Simulation summary

Formula, Symmetry, System, Functional, Remark, Result, observed
LiAg₃Pt₂O₆, "C2/m, #12", -, DFT (r2SCAN), -, r2SCAN Eg w/o SOC 1.18 eV, -
Ba₂Cu₂HfS₅, "C2/m, #12", -, DFT (r2SCAN), -, Frohlich constant for electrons 1.79; electron polaron binding energy 44 meV; effective mass of the electron polaron 0.76 m0; αh 2.02; hole polaron binding energy 50 meV; hole effective mass including the polaron correction 1.1 m0, -
CuBeGaSe₃, "Cm, #8", gallium vacancy (VGa), hybrid DFT (HSE06), -, E(2−/3−) - E_VBM 1.19 eV; E_CBM - E(2−/3−) 0.60 eV, -
ordered Ge₀.₅Si₀.₅S₂, "I4̄, #82", p-type conduction, r2SCAN+SOC, -, 300 K Seebeck coefficient when doped to 1e+18 carriers per cubic centimeter 666 uV/K; 300 K Seebeck coefficient when doped to 1e+19 carriers per cubic centimeter 468 uV/K; 300 K Seebeck coefficient when doped to 1e+20 carriers per cubic centimeter 278 uV/K; 300 K Seebeck coefficient when doped to 1e+21 carriers per cubic centimeter 128 uV/K, -
GaGeCN, P3m1, temperature: 300, DFT (r2SCAN), -, "κL along the highest-κ direction at room temperature (r2SCAN, BTE) 182.88 W/m-K; average lattice thermal conductivity κL at room temperature without isotope scattering (Boltzmann transport equation, r2SCAN) 257.68 W/m-K; 4-phonon to total scattering rate ratio for heat-carrying modes (phonon BTE, r2SCAN, 300 K) 2.9 %; phonon mean free path at which the normalized cumulative κL reaches 0.5 (BTE with r2SCAN, T = 300 K) 452.3 nm; lattice thermal conductivity κa at room temperature from r2SCAN BTE calculations 182.88 W/m-K; b-axis κl at room temperature obtained by solving the BTE with the r²SCAN functional 182.88 W/m-K", -
BiSnCl₅, "P2₁, #4", -, r2SCAN+rVV10, -, formation energy from the elements -1.19 eV atom⁻¹, -
Ti₁₂PtAl₃, "P4/mmm, #123", -, DFT (r2SCAN), "metallic, and in good metals electrons carry most of the heat", K/μ 2.39; longitudinal acoustic velocity 5.80 km/s; vt 3.00 km/s; mean sound speed 3.36 km/s; Debye temp. 394 K; lower limit of lattice thermal conductivity 1.0 W/m-K, -
ZrPd₁₄Ag, "P4/mmm, #123", -, DFT (r2SCAN), -, "ħω_p 4.39 eV; Fermi-surface rms average of vF 3.49 ×10⁵ m/s; product of resistivity and mean free path 10.7 ×10⁻¹⁶ Ω m²; ħω_p,min 3.78 eV; ωp,max 4.67 eV; ρλ along the most favorable axis 9.84 ×10⁻¹⁶ Ω m²", -
Mn₅Al₂, "R3̄m, #166", -, SevenNet-0 (machine-learned potential), -, lowest optical phonon frequency at Γ (imaginary shown as negative) 27.32 1/cm, -
Lu₂GeO₅, "P2₁/c, #14", -, DFT (r2SCAN), -, Frohlich constant for electrons 1.87; electron polaron binding energy 119 meV; effective mass of the electron polaron 0.61 m0; αh 6.70; mean polar LO phonon energy 62 meV, -
CoZnSn, "Pnma, #62", -, DFT (r2SCAN), -, average Bader volume of Co 13.4 Å³; average Bader volume of Zn 14.9 Å³; average Bader volume of Sn 21.9 Å³, -
FeCr₂Te₄, "C2/m, #12", -, DFT (r2SCAN), -, shear modulus G 28 GPa; Young's modulus 71 GPa, -
CuAu-ordered GaAlAs2, P-4m2, Al vacancy, hybrid DFT (HSE06), further charges may be stable, E(−/2−) - E_VBM 0.86 eV; E_CBM - E(−/2−) 0.98 eV; E(2−/3−) - E_VBM 1.14 eV; E_CBM - E(2−/3−) 0.71 eV, -
RuB₂, "Pmmn, #59", -, HISS, -, atomic volume 8.7 A^3/atom, volume 8.97 Å³/atom (diffraction)
La₃Zr₄Ti₂N₉, "C2/m, #12", -, DFT-PBEsol, -, bulk modulus 211 GPa, -
Fm-3m Rb2O(100) on R-3m NaTlO2(10-14), -, -, r2SCAN+rVV10, -, separation work 0.477 J m-2; d_min (film–substrate) 2.84 angstrom; interfacial dipole -2.61 eV, -
MnTaWO₆, "P4₂nm, #102", temp. 600 K, r2SCAN+U, -, percentage ratio of third-order to harmonic forces under classical thermal sampling 21; percent 4-phonon contribution to τ⁻¹ of heat-carrying phonons 13; percentage of κ_lat carried by phonon coherences 22, -
Sr₃AsN, "Pnma, #62", -, r2SCAN+rVV10, -, shear modulus G 33.8 GPa; Young's modulus 83.5 GPa; lateral contraction ratio ν 0.24; mass per unit volume 4.49 g/cc; modulus of hydrostatic compression 52.4 GPa; elastic anisotropy (universal index) 0.12, -
o-HfO₂, "Pca2₁, #29", "boron substituting for oxygen (BO), site at 0.13 0.43 0.36, multiplicity 4, Wyckoff letter a", r2SCAN with HSE06 band edges, further charges may be stable, E(3+/2+) - E_VBM 3.61 eV; E_CBM - E(3+/2+) 2.47 eV; E(2+/+) - E_VBM 3.85 eV; E_CBM - E(2+/+) 2.23 eV; E(+/0) - E_VBM 3.92 eV; donor ionization energy (+/0) 2.17 eV, -
Mg, "P6₃/mmc, #194", -, DFT (r2SCAN), -, σ_abs/V for a small spherical nanoparticle in water at λ = 400–700 nm 3.9 μm²/μm³; σ_abs/V for a small spherical nanoparticle in water at λ = 700–1350 nm 0.80 μm²/μm³, -
Zn₇P₁₀, "Fdd2, #43", "nitrogen substituting for phosphorus (NP), at (0.04, 0.44, 0.86) on the 16b Wyckoff position", hybrid DFT (HSE06), -, E(0/2−) - E_VBM 2.10 eV; E_CBM - E(0/2−) 0.01 eV, -
Gd₂Mo₃O₁₂, "P4̄2₁m, #113", -, DFT (r2SCAN), -, "dE_g/dP 12.2 meV/GPa; calculated change in band gap per unit volumetric strain -0.76 eV; calculated direct band gap deformation potential ∂Eg,dir/∂ln V -0.67 eV; d ln μ/d ln V of the magnetic moment μ 0.01; modulus of hydrostatic compression 62.4 GPa", -
ZrHf₂S₂Se₄, "P3m1, #156", -, PET-OMat-S+D3(BJ) (machine-learned potential), -, lowest optical phonon frequency at Γ (imaginary shown as negative) 22.38 1/cm, -
Tl₂PaZr₂Se₆, "C2/m, #12", -, r2SCAN+rVV10, -, formation energy from the elements -1.27 eV atom⁻¹, -
SrCdF₄, "I4₁/a, #88", -, hybrid DFT (HSE06), -, calculated band gap Eg 6.55 eV, -
ordered InSb₀.₂₅As₀.₇₅, "P4̄3m, #215", isolated Al solute atom, r2SCAN+rVV10, it replaces In, enthalpy of dissolution per solute atom at saturation 0.20 eV; ΔV on adding the solute -12.4 Å³ per solute atom, -
Ca5Mg2Zn2Ga, P4/mbm, -, DFT (r2SCAN), -, reflectance at a wavelength of 450 nm 60 %; reflectance at a wavelength of 550 nm 60 %; reflectance at a wavelength of 633 nm 65 %; reflectance at a wavelength of 650 nm 67 %, -
NiPd₆Zn₅, "Cmmm, #65", -, DFT (r2SCAN), -, ρλ along the worst axis 31.0 ×10⁻¹⁶ Ω m², -
ordered Mg₀.₅Zn₀.₅Te, "I4̄2d, #122", nitrogen substituting for tellurium (NTe), r2SCAN+rVV10 with HSE06 band edges, -, acceptor ionization energy (0/−) 0.11 eV; E_CBM - E(0/−) 2.68 eV, -
Rb₃Ac₃PuO₈, "R3̄m, #166", -, hybrid DFT (HSE06), -, calculated band gap Eg 3.00 eV, -
BaZrN₂, "P4/nmm, #129", p-type conduction, HSE06+SOC, -, "(PF/τ)_max (300 K, abs(S) ≥ 100 μV/K) 20 ×10¹⁰ W/(m K² s)", -
Zr₃NbRu₂, "P4/mmm, #123", -, DFT (r2SCAN), -, formation energy from the elements -0.43 eV atom⁻¹, -